compound	symmetry	case	functional	remark	result	measured
La2Rh4ZnP3	P-4m2	-	DFT (r2SCAN)	-	average volume per atom 17.1 Å³/atom	-
rutile GeO2	-	(Al_Ge + Al_Ge) complex	PBE0	-	charge-state transition level (0/−) referenced to the VBM 0.64 eV; charge-state transition level (−/2−) referenced to the VBM 1.25 eV	-
rock-salt InAs	Fm-3m	+1% equibiaxial strain in (001)	HISS	-	lowest q = 0 optical phonon frequency ν_opt (minus sign if imaginary) 87.44 1/cm	-
MnFeCl5	C2/c	-	r2SCAN+U+rVV10	-	net magnetization 0.00 μB per atom	-
NiICl	C2/m	-	hybrid DFT (HSE06)	-	maximum absolute local magnetic moment on Ni (atomic-sphere integration) 1.61 μB; maximum absolute local magnetic moment on I (atomic-sphere integration) 0.16 μB; maximum absolute local magnetic moment on Cl (atomic-sphere integration) 0.12 μB	-
Li4Al3Ge3O12I	P-43n	neutral V_Ge, Ge-rich	DFT (r2SCAN)	ends as another defect, in which one Li atom has moved into the empty site	total magnetic moment change ΔM 0.0 μB	-
Hf2SiP3	P-4m2	-	DFT-PBEsol	doubtful	phonon-limited in-plane resistivity ρ_ab at 300 K 17.42 micro-ohm cm; 300 K lattice-scattering resistivity along c 116.7 micro-ohm cm; total EPC strength λ 0.484; mean free path of electrons at 300 K 9.490 nm	-
GdRe4Si2	Pnnm	-	DFT (r2SCAN)	-	Fermi-level DOS projected onto Gd 5d orbitals (per eV per Gd atom) 0.33; Fermi-level DOS projected onto Gd 4f orbitals (per eV per Gd atom) 0.021; Fermi-level DOS projected onto Re 5d orbitals (per eV per Re atom) 0.44; Fermi-level DOS projected onto Si 3p orbitals (per eV per Si atom) 0.095	-
amorphous In92Sn8 oxide	-	-	DFT (r2SCAN)	a learned potential made the glass	ε_s 15.352	-
R-3m Bi(0001) on Fm-3m Co(111)	-	-	r2SCAN+rVV10	-	ideal work of separation 1.38 J/m2; shortest interatomic distance across the interface 2.62 Å; contact potential difference (CPD) -1.21 eV	-
C5H7CdCl2N3O3	P-1	-	r2SCAN+rVV10	-	energy spacing of the two uppermost valence bands 0.32 eV	-
ScNbGa	P4/nmm	-	DFT (r2SCAN)	-	energy width ΔE of the hyperbolic window 0.13 eV; average interband ε₂ between 800 and 2500 nm 32	-
Ag2ScGe	P4/mmm	-	DFT-PBEsol	-	B_0 100 GPa	-
Ba2MgInZn2Ga4	C222	-1.5% equibiaxial strain in (001)	DFT (r2SCAN)	-	lowest q = 0 optical phonon frequency ν_opt (minus sign if imaginary) 57.98 1/cm	-
ReAlGe (1 0 3) surface	I4mm	-	DFT (r2SCAN)	may be polar	surface energy γ 2.31 J/m2	-
C14H11FN2O3	Cc	-	r2SCAN+rVV10 shifted to the HSE06 gap	-	real part of the refractive index at 589 nm with the electric field 22° off the a axis 1.58; n_b(589 nm) 2.03; principal index of refraction at λ = 589 nm with vibration direction 22° from c 3.11	-
ScPO4(110)/CaSe(100) interface	-	-	r2SCAN+rVV10	-	ideal work of separation 0.55 J/m2; shortest interatomic distance across the interface 2.29 Å; interfacial dipole 0.52 eV	-
half-Heusler HfPdSn	F-43m	-2.4% equibiaxial strain in (111)	DFT (r2SCAN)	-	unit cell dimension a 6.258 Å; D_calc 10.96 g/cm³; average distance from each atom to its closest neighbor 2.691 Å; shortest Sn nearest-neighbour distance 2.696 Å; maximum first-shell bond length around tin 2.750 Å; strain along the (111) plane normal 1.864 %	unstrained HfPdSn (F-43m): a = 6.299 Å (diffraction)
GdI2	P63/mmc	-	r2SCAN+rVV10	-	avg. spin mag. moment per Gd (own + induced) 8 μB	-
Tm6UO12	R-3	H_i	r2SCAN with HSE06 band edges	further charges may be stable	number of unpaired electrons (q = +1) 0.00; number of unpaired electrons (q = 0) 1	-
CuAuSe4	P2_1/m	p-type conduction	HSE06 + SOC	-	max. power factor/τ (T = 300 K) 4.8 ×10¹⁰ W/(m K² s)	-
InGaZnO4	P2/m	(V_O + V_Ga) complex, ordered mixed crystal	DFT (r2SCAN)	v_Ga can rearrange into a lower defect	association energy ((V_Ga–V_O)^- from V_Ga^3- + V_O^2+, isolated defects minus complex) 3.19 eV	-
TiPd2Pt	P4/mmm	-	DFT (r2SCAN)	-	ρλ along the worst axis 43.2 ×10⁻¹⁶ Ω m²	-
Ba4GeSiS8	Pmc2_1	-	r2SCAN+rVV10	-	energy spacing of the two uppermost valence bands 0.00 eV	-
InBPAs	Pmm2	-	DFT (LDA)	-	DOS near E_F (about ±0.2 eV) 0.237 states/eV per atom	-
Mg2HfIr3	Cmmm	193Ir Mössbauer parameters	DFT (r2SCAN)	-	site-averaged isomer shift δ_IS (rel. to Ir metal) 0.25 mm/s	-
HfPt2S6	R-3	sheet, 3 layers	r2SCAN+D3(BJ)-ATM	-	cleaving energy 0.27 J/m2	-
Hf2Si	I4/mcm	-	DFT (r2SCAN)	-	elastic shear modulus 109 GPa; E 263 GPa	-
Pt8Zn2Si	C2/m	-	DFT (r2SCAN)	-	density of states at the Fermi level with spin-orbit coupling 0.56 per eV per atom; cohesive energy including spin-orbit coupling 4.79 eV/atom	-
NaTlCl3	R3	-	r2SCAN+rVV10 shifted to the HSE06 gap	-	refractive index in the long-wavelength limit 1.87; high-frequency relative permittivity 3.51; 589 nm refractive index 1.97; long-wavelength birefringence 0.003; birefringence (λ = 589 nm) 0.007; V-number 8.4	-
GdFe2B2	I4/mmm	-	PBEsol+DMFT	-	largest screened d-shell local moment in the paramagnetic phase 0.444 μB; max. instantaneous d moment 1.742 μB	-
Sb2TeSe2	R3m	Te_Sb, 3a site at x = 0, y = 0, z = 0, growth conditions giving the lowest defect formation energy	r2SCAN+rVV10 with HSE06 band edges	-	E_f(q = +1, E_F = E_VBM) 0.23 eV; E_f(q = 0, E_F = E_VBM) 0.87 eV	-